LaGdNi4Ga2 (space group P-6m2), at 12 GPa by PBEsol+U → density of states within about 0.2 eV of the Fermi level 0.529 states/eV per atom, spin polarisation near the Fermi level 3.19 %, largest spin moment on one atom 6.913 μB
TiAgCu2 (space group Fm-3m) by PBEsol+SOC → density of states within about 0.2 eV of the Fermi level 0.765 states/eV per atom, mean Fermi velocity 3.362 10⁵ m/s
Ni2AsSe2, sheet, two layers, turned 180°, Se over As by rev-vdW-DF2 → density of states within about 0.2 eV of the Fermi level 0.577 states/eV per atom
ZnLa3O (space group Pm-3m) by SCAN (remark: doubtful) → density of states within about 0.2 eV of the Fermi level 0.590 states/eV per atom
Au2Ge2BiSb (space group Pm), [001] axis strained uniaxially by -1% by TM → density of states within about 0.2 eV of the Fermi level 0.447 states/eV per atom
CuZrGe (space group I4/mmm), on the lattice of CuTiGe by PBEsol+SOC → density of states within about 0.2 eV of the Fermi level 0.282 states/eV per atom
Co6PdRu (space group Pmm2) by r²SCAN-L → density of states within about 0.2 eV of the Fermi level 1.002 states/eV per atom, spin polarisation near the Fermi level -46.61 %, largest spin moment on one atom 1.817 μB
Zr4FeNiSb2 (space group Pm) by DFT-LDA → density of states within about 0.2 eV of the Fermi level 0.818 states/eV per atom
MnGa4 (space group Im-3m), shear strain of +3% between the [110] and [001] directions by DFT-LDA (remark: not the ground state) → density of states within about 0.2 eV of the Fermi level 0.539 states/eV per atom, spin polarisation near the Fermi level 34.10 %, largest spin moment on one atom 0.444 μB; vs experimental value: unstrained MnGa4 (cubic PtHg4 type, Im-3m): ordered moment 0.8 μB (for Mn, 1.5 K, neutron powder diffraction)
NbAgGe2 (space group P4/nmm) by AM05 → density of states within about 0.2 eV of the Fermi level 0.334 states/eV per atom
HfZrIr6B (space group F-43m) by HSE06 hybrid DFT → density of states within about 0.2 eV of the Fermi level 0.290 states/eV per atom
AlNiP (space group P-6m2), on the lattice of MgNiP by GGA-PBEsol → density of states within about 0.2 eV of the Fermi level 0.439 states/eV per atom, mean Fermi velocity 7.239 10⁵ m/s, largest spin moment on one atom 0.000 μB
Zr3S3Se2Te (space group P3m1), biaxially strained by -2.4% in the (0001) plane, cell otherwise fixed by HSE06+D3(BJ) → density of states within about 0.2 eV of the Fermi level 0.150 states/eV per atom, energy relative to the unstrained cell 11.11 meV/atom, mean in-plane stress, positive in tension -3.521 GPa
LaNiZnGe2 (space group I-4m2), fixed LaPdZnGe2 cell by GGA-PBEsol → density of states within about 0.2 eV of the Fermi level 0.305 states/eV per atom, Drude plasma energy (mean over directions) 3.715 eV, Drude plasma energy (in the basal plane) 3.928 eV, Drude plasma energy (along c) 3.246 eV, resistivity times mean free path, ρλ (mean over directions) 20.86 10⁻¹⁶ Ω m², resistivity times mean free path, ρλ (in the basal plane) 19.72 10⁻¹⁶ Ω m²
Ta3Al, (010) surface slab, slab thickness of about 10 Å, indexed in the ordered cell, Al atoms nearest the surface replaced with In by DFT-LDA → density of states within about 0.2 eV of the Fermi level 0.887 states/eV per atom
Rh5Pt2 (space group I4/mmm) by BEEF-vdW → density of states within about 0.2 eV of the Fermi level 1.521 states/eV per atom
Ni2Te (space group Cmcm), +0.5% isotropic strain within the (010) plane by rMS-RPBEl → density of states within about 0.2 eV of the Fermi level 1.078 states/eV per atom
InAlB2P4 (space group P3m1), biaxially strained by -4.5% in the (0001) plane, cell otherwise fixed by GGA-PBEsol → density of states within about 0.2 eV of the Fermi level 0.263 states/eV per atom, energy relative to the unstrained cell 48.85 meV/atom, mean in-plane stress, positive in tension -10.74 GPa
FePt3B2 (space group Fmm2) by HISS → density of states within about 0.2 eV of the Fermi level 0.228 states/eV per atom, spin polarisation near the Fermi level -29.68 %, largest spin moment on one atom 3.483 μB
Sr2PtGe (space group Amm2) by WC → density of states within about 0.2 eV of the Fermi level 0.601 states/eV per atom, mean Fermi velocity 3.576 10⁵ m/s
TaCu2Al (space group P4/mmm), fixed TaCo2Al cell by GGA-PBEsol (remark: doubtful) → density of states within about 0.2 eV of the Fermi level 0.472 states/eV per atom
Ta2NbWRu2 (space group Cmmm), +3% strain along [001], no Poisson relaxation by GGA-PBEsol → density of states within about 0.2 eV of the Fermi level 0.687 states/eV per atom, energy relative to the unstrained cell 15.67 meV/atom, uniaxial stress, positive in tension 10.33 GPa
SnAs (space group P63/mmc), fixed AlAs cell by HSE06 hybrid DFT → density of states within about 0.2 eV of the Fermi level 0.230 states/eV per atom, mean Fermi velocity 11.85 10⁵ m/s
Mn2Pd3Ni (space group C2/m), -2.4% strain along [010], no Poisson relaxation by r2SCAN meta-GGA → density of states within about 0.2 eV of the Fermi level 0.549 states/eV per atom, spin polarisation near the Fermi level -50.14 %, largest spin moment on one atom 4.052 μB
TaV5Rh2 (space group P-4m2) by DFT-LDA (remark: doubtful: the average over energy may be far from the value at the Fermi level itself, and can even change the other way) → density of states within about 0.2 eV of the Fermi level 0.849 states/eV per atom
Mo2H (space group C2/m), on the lattice of V2H by HSE06 hybrid DFT → density of states within about 0.2 eV of the Fermi level 0.535 states/eV per atom, mean Fermi velocity 6.518 10⁵ m/s
MgAuSb (space group F-43m), -2% isotropic strain within the (001) plane by WC → density of states within about 0.2 eV of the Fermi level 0.175 states/eV per atom, mean Fermi velocity 6.993 10⁵ m/s
(1 0 0)-oriented Ag5Cu3 surface (space group C2/m), d_slab = 4.5 Å by HSE06 hybrid DFT (remark: doubtful) → density of states within about 0.2 eV of the Fermi level 0.217 states/eV per atom
W3VCN (space group Imm2), biaxially strained by +3% in the (010) plane, cell otherwise fixed by GGA-PBEsol → density of states within about 0.2 eV of the Fermi level 0.453 states/eV per atom, energy relative to the unstrained cell 48.81 meV/atom, mean in-plane stress, positive in tension 20.64 GPa
CuAl2-type Cr2B, biaxially strained by +2% in the (001) plane, cell otherwise fixed by r2SCAN meta-GGA → density of states within about 0.2 eV of the Fermi level 0.804 states/eV per atom, energy relative to the unstrained cell 16.09 meV/atom, mean in-plane stress, positive in tension 13.25 GPa
BaPt4Cd (space group F-43m), +1% isotropic strain within the (001) plane by r2SCAN meta-GGA → density of states within about 0.2 eV of the Fermi level 0.707 states/eV per atom, energy relative to the unstrained cell 2.001 meV/atom, mean in-plane stress, positive in tension 1.620 GPa
Zr3MnPd4 (space group P4/mmm) by r2SCAN meta-GGA → density of states within about 0.2 eV of the Fermi level 0.599 states/eV per atom